Computed values

DFT (PBEsol) run on rocksalt CHf in No. 225, -1.5% axial strain in the [001] direction (remark: without LO-TO splitting) finished: highest Γ-point phonon frequency = 499 cm^-1
HSE06 hybrid DFT run on CLu2S in No. 166 finished: magnetic moment per atom = 0.00 μ_B/atom
PBE0 run on CaF4Pb in No. 141 finished: computed Eg (direct) = 7.04 eV, D_calc = 5.76 g/cm^3
r2SCAN+U run on Cu2FeO4V in No. 2 finished: atomic volume = 11.3 A^3/atom
DFT (PBE) run on Sc3Ge in Pm-3m finished: D_calc = 4.15 g/cm^3, ΔE vs. competing phases = 160 meV per atom, crystal binding energy relative to isolated atoms = 4.43 eV per atom, total DOS at the Fermi energy = 1.15 per eV per atom
DFT (PBEsol) run on antifluorite Na2S finished: CBM effective mass = 0.28 m_0
r2SCAN meta-GGA run on CaLiN in No. 131 finished: highest hole effective mass in any crystal direction = 1.29 m_0, energy separation between the highest and second-highest valence bands at the VBM k-point = 0.12 eV, minimum energy separation to the next conduction band for states near the CBM = 1.21 eV, minimum splitting between the top two valence bands near the VBM = 0.04 eV
r2SCAN+rVV10 run on BiCr3Se6 in No. 12 finished: D_calc = 5.90 g/cm^3, crystal binding energy relative to isolated atoms = 3.70 eV per atom
DFT (PBEsol) run on PtCaO2 in R-3m finished: D_calc = 7.581 g/cm^3, mean distance to the closest neighbouring atom = 1.990 Å, unit-cell parameter a = 3.280 Å, unit-cell edge length c = 18.84 Å, average Ca-site bond length (6 nearest neighbors) = 2.265 Å
r2SCAN meta-GGA run on HfNiGe in F-43m finished: ΔEf = -0.81 eV per atom
r2SCAN, with a core hole run on CuReO4 in P3121, element: O finished: average O 1s binding energy (core-hole method) = 530.56 eV, maximum O 1s BE difference between sites = 0.17 eV
r2SCAN meta-GGA run on (C6H2O2Cl2)(Br2) in No. 2 finished: D_calc = 2.15 g/cm^3, ΔE vs. competing phases = 288 meV per atom, crystal binding energy relative to isolated atoms = 4.55 eV per atom
PET-OMAD-S (machine-learned potential) run on Al3GaN4 in No. 115 finished: C44 = 157.9 GPa, Poisson's ratio νH in the Hill approximation = 0.258, Vickers hardness predicted by an empirical model = 16.71 GPa, aggregate compressional wave velocity VP = 9.199 km s⁻¹, isotropic aggregate VS = 5.257 km s⁻¹, θD from the mean sound velocity = 788.9 K
r2SCAN+rVV10 run on C3Ni2S6Ta6 in No. 166 finished: D_calc = 9.69 g/cm^3, ΔE vs. competing phases = 42 meV per atom, crystal binding energy relative to isolated atoms = 6.88 eV per atom, total DOS at the Fermi energy = 0.17 per eV per atom
r2SCAN meta-GGA run on SrTl in Pm-3m finished: D_calc = 7.22 g/cm^3, ΔE vs. competing phases = -59 meV per atom, crystal binding energy relative to isolated atoms = 2.46 eV per atom, total DOS at the Fermi energy = 0.52 per eV per atom
HSE06 hybrid DFT run on AlAs2B in No. 160, +1.6% biaxial (0001) strain at constant perpendicular cell length finished: computed smallest direct gap = 1.172 eV
DFT (PBE) run on H3CO–Si(O)(O)–Si(CH2)–F dimers at −1% strain finished: destabilisation due to strain and steric congestion = 1.94 eV per dimer, IP = 4.44 eV
DFT (PBE) run on SiTeTh in No. 139 finished: D_calc = 8.03 g/cm^3, ΔE vs. competing phases = 16 meV per atom, crystal binding energy relative to isolated atoms = 5.31 eV per atom, total DOS at the Fermi energy = 0.24 per eV per atom; vs measured: SiTeTh (tetragonal, P4/nmm): density 7.97 g/cm³ (powder, directly measured)
rev-vdW-DF2 run on C in R-3m, sheet, 4 layers finished: cleavage energy = 0.39 J m⁻²
r2SCAN meta-GGA run on AcPt in No. 62 finished: D_calc = 12.59 g/cm^3, ΔE vs. competing phases = 38 meV per atom, crystal binding energy relative to isolated atoms = 5.84 eV per atom, total DOS at the Fermi energy = 0.51 per eV per atom
r2SCAN+rVV10 run on InS in Pbca finished: D_calc = 5.06 g/cm^3, ΔE vs. competing phases = 10 meV per atom, crystal binding energy relative to isolated atoms = 3.56 eV per atom; vs measured: InS (Pnnm): density 5.18 g/cm³
PBE+D3(BJ) run on Sb2SeTe2 in R-3m, sheet, 1 layer finished: cleavage energy = 0.46 J m⁻²
r2SCAN+rVV10 run on AuBr2Cl in Pnnm finished: magnetic moment per atom = 0.00 μ_B/atom
HSEsol run on Mg3ZnO4 in P3m1, In substituting for Zn, 1 in 4 (remark: doubtful) finished: total spin moment ms of the cell = 0.500 μB, highest spin moment of any atom = 0.094 μB
DFT (PBEsol) run on CuAu-ordered GaInP2 finished: incompressibility = 75 GPa
DFT (PBEsol) run on rocksalt CaSe finished: incompressibility = 52 GPa; vs measured: bulk modulus 51 GPa
DFT (PBE) run on As2Ga3P in No. 119 finished: hole effective mass (harmonic mean over directions) = 0.092 m_0
r2SCAN meta-GGA run on HMgPd in No. 198 finished: ΔEf = -0.45 eV per atom
DFT (PBEsol) run on CoAsO4 in I41md finished: magnetic moment per atom = 0.00 μ_B/atom
r2SCAN meta-GGA run on NiSSe in No. 31 finished: D_calc = 5.48 g/cm^3, crystal binding energy relative to isolated atoms = 3.73 eV per atom
r2SCAN+rVV10 run on AsNb in No. 187 finished: atomic volume = 17.4 A^3/atom; vs measured: AsNb (I41md): volume 17.39 Å³/atom (diffraction)
r2SCAN meta-GGA run on CuGa4NiS8 in No. 1 finished: largest atom-resolved magnetic moment = 1.40 μB, Js = 0.00 T, FM stabilisation energy against the most favourable competing order = -17.1 meV per magnetic atom